First-principles data

- TaMoN in No. 129: HISS+SOC atomic volume 12.1 Å^3/atom [measured: volume 12.34 Å³/atom (diffraction)]
- PdSi₆₄ in No. 215: DFT-r2SCAN atomic volume 20.0 Å^3/atom
- C₈H₅NO in No. 14: r2SCAN+rVV10 atomic volume 9.8 Å^3/atom
- Rb2TlPa3Se8 in Cm: r2SCAN+rVV10 atomic volume 35.0 Å^3/atom